{"formula": "L12 YPt3", "lab value": "volume 16.93 Å³/atom (diffraction)", "xc": "PET-OMAD-S (machine-learned potential)", "mean atomic volume [Å^3/atom]": 16.7}